triclinic barium silver sulfide (BaAg5S4) (P-1)
functional: HSE06
sizes of the largest moments within atomic spheres (S): 0.21 μB
sizes of the largest moments within atomic spheres (Ag): 0.11 μB

HTB-FeF3 (Cmcm)
functional: HSE06
sizes of the largest moments within atomic spheres (Fe): 4.13 μB
sizes of the largest moments within atomic spheres (F): 0.16 μB
measured: FeF3 (Fd-3m): ordered moment = 3.32 μB (for Fe, by neutron scattering)

monoclinic rubidium lithium cobalt bromide (RbLiCoBr4) (P21/m)
functional: HSE06
sizes of the largest moments within atomic spheres (Co): 2.60 μB

orthorhombic Co2SiO4 (Imma)
functional: HSE06
sizes of the largest moments within atomic spheres (Co): 2.63 μB
measured: Co2SiO4 (Pnma): ordered moment = 3.87 μB (single crystal, for Co, 2.5 K, Co1 (4a) site, neutron diffraction)

rhombohedral ZnMn(CO3)2 (R-3)
functional: HSE06
sizes of the largest moments within atomic spheres (Mn): 4.32 μB

orthorhombic RuOF2 (Immm)
functional: HSE06
sizes of the largest moments within atomic spheres (Ru): 0.78 μB

monoclinic lithium thallium nickel oxide (Li3Tl2NiO6) (C2/m)
functional: HSE06
sizes of the largest moments within atomic spheres (Ni): 0.89 μB

orthorhombic potassium magnesium vanadium fluoride (KMgVF6) (Imma)
functional: HSE06
sizes of the largest moments within atomic spheres (V): 1.53 μB

tetragonal cerium rhenium nitride (Ce3Re2N6) (I4/mmm)
functional: HSE06
sizes of the largest moments within atomic spheres (Ce): 0.90 μB

trigonal cesium manganese tin chloride (CsMn2SnCl8) (P-3)
functional: HSE06
sizes of the largest moments within atomic spheres (Mn): 4.25 μB
sizes of the largest moments within atomic spheres (Sn): 0.24 μB

rhombohedral zinc iron chromium oxide (Zn2FeCr3O8) (R-3m)
functional: HSE06
sizes of the largest moments within atomic spheres (Fe): 4.04 μB
sizes of the largest moments within atomic spheres (Cr): 2.46 μB

monoclinic potassium manganese titanium chloride (KMnTiCl6) (C2/c)
functional: HSE06
sizes of the largest moments within atomic spheres (Mn): 4.49 μB
sizes of the largest moments within atomic spheres (Ti): 0.84 μB

trigonal cesium lithium vanadium chloride (CsLiVCl6) (P312)
functional: HSE06
sizes of the largest moments within atomic spheres (V): 0.96 μB

CaVMoO6 (Cc)
functional: HSE06
sizes of the largest moments within atomic spheres (V): 0.72 μB

monoclinic Sr2NiSbO6 (C2/m)
functional: HSE06
sizes of the largest moments within atomic spheres (Ni): 1.03 μB

monoclinic lithium manganese gallium oxide (Li2Mn3GaO8) (C2/m)
functional: HSE06
sizes of the largest moments within atomic spheres (Mn): 3.36 μB

triclinic C36H28CuN2O2 (P-1)
functional: HSE06
sizes of the largest moments within atomic spheres (Cu): 0.69 μB

orthorhombic TiAtCl2 (Amm2)
functional: HSE06
sizes of the largest moments within atomic spheres (Ti): 0.75 μB

cubic sodium vanadium fluoride (Na6VF8) (Fm-3m)
functional: HSE06
sizes of the largest moments within atomic spheres (V): 2.26 μB

monoclinic lithium copper bromide (Li2CuBr4) (C2/m)
functional: HSE06
sizes of the largest moments within atomic spheres (Cu): 0.58 μB

orthorhombic thulium copper oxide (Tm2Cu2O5) (Pna21)
functional: HSE06
remark: 4f moments left out
sizes of the largest moments within atomic spheres (Cu): 0.72 μB
sizes of the largest moments within atomic spheres (O): 0.14 μB

monoclinic lanthanum manganese vanadium oxide (La2MnVO6) (P21/c)
functional: HSE06
sizes of the largest moments within atomic spheres (Mn): 4.14 μB
sizes of the largest moments within atomic spheres (V): 0.89 μB

Ca3Co4P4 (I-43m)
functional: HSE06
sizes of the largest moments within atomic spheres (Co): 1.06 μB

monoclinic magnesium manganese oxide (MgMn4O8) (Pc)
functional: HSE06
sizes of the largest moments within atomic spheres (Mn): 3.35 μB
sizes of the largest moments within atomic spheres (O): 0.10 μB

CaRuBN (P4/nmm)
functional: HSE06
sizes of the largest moments within atomic spheres (Ru): 1.07 μB

tetragonal zinc iron iodide (ZnFeI4) (I-4)
functional: HSE06
sizes of the largest moments within atomic spheres (Fe): 3.59 μB

tetragonal ordered Cs0.75Na0.25O2 (I-42m)
functional: HSE06
sizes of the largest moments within atomic spheres (O): 0.33 μB

CdIrTeO6 (P-31c)
functional: HSE06
sizes of the largest moments within atomic spheres (Ir): 0.49 μB
sizes of the largest moments within atomic spheres (O): 0.12 μB

tetragonal magnesium manganese indium oxide (MgMnInO4) (P4122)
functional: HSE06
sizes of the largest moments within atomic spheres (Mn): 3.37 μB

LiMnFeO4 (Imma)
functional: HSE06
sizes of the largest moments within atomic spheres (Fe): 4.02 μB
sizes of the largest moments within atomic spheres (Mn): 2.68 μB
sizes of the largest moments within atomic spheres (O): 0.21 μB

CsCaZnF6 (C2/m)
functional: HSE06
sizes of the largest moments within atomic spheres (Zn): 0.30 μB
sizes of the largest moments within atomic spheres (F): 0.22 μB

CoPa2ZrS5 (Cmc21)
functional: HSE06
sizes of the largest moments within atomic spheres (Co): 1.35 μB
sizes of the largest moments within atomic spheres (Pa): 0.91 μB
sizes of the largest moments within atomic spheres (Zr): 0.19 μB